LaBiO₃ (lanthanum bismuth oxide) [No. 164], on the lattice of YBiO3 by HSE06+BSE (remark: doubtful) -> electron–hole binding energy of the lowest direct excitonic state 0.403 eV, 589 nm refractive index with excitonic contributions included 2.520
C₆H₁₆Al₂Cl₄N₂ [No. 2], -1% uniaxial strain along [010] by HSE06+BSE -> electron–hole binding energy of the lowest direct excitonic state 1.703 eV, photon energy of the first optically allowed exciton resonance 5.825 eV, 589 nm refractive index with excitonic contributions included 1.695
Al₂Ti₂O₇ (aluminum titanium oxide) [No. 15] by HSE06+BSE -> electron–hole binding energy of the lowest direct excitonic state 1.554 eV, photon energy of the first optically allowed exciton resonance 3.921 eV, 589 nm refractive index with excitonic contributions included 2.031
MgCa₂F₆ (magnesium calcium fluoride) [No. 162], +1.5% uniaxial strain along [0001] by HSE06+BSE -> electron–hole binding energy of the lowest direct excitonic state 1.540 eV, photon energy of the first optically allowed exciton resonance 7.546 eV, 589 nm refractive index with excitonic contributions included 1.509
SO₂ (sulphur dioxide) [No. 41], -2% uniaxial strain along [010] by G0W0+BSE -> electron–hole binding energy of the lowest direct excitonic state 4.084 eV, photon energy of the first optically allowed exciton resonance 3.532 eV, 589 nm refractive index with excitonic contributions included 1.522 [observed: SO2 (Aea2): refractive index = 1.48 (film, at 670 nm, 85 K, two-angle laser interferometry)]
isokite (CaMgPO₄F), +3.38% shear strain between [100] and [010] by HSE06+BSE -> electron–hole binding energy of the lowest direct excitonic state 1.031 eV, 589 nm refractive index with excitonic contributions included 1.700 [observed: unstrained CaMgPO4F (isokite, C2/c): refractive index = 1.594 (at 589 nm, monoclinic)]
Y₆MoO₁₂ (yttrium molybdenum oxide) [No. 148] by HSE06+BSE -> electron–hole binding energy of the lowest direct excitonic state 1.261 eV, photon energy of the first optically allowed exciton resonance 3.103 eV, 589 nm refractive index with excitonic contributions included 2.162
CS₂ (carbon disulphide) [No. 136] by HSE06+BSE -> electron–hole binding energy of the lowest direct excitonic state 2.849 eV, photon energy of the first optically allowed exciton resonance 3.382 eV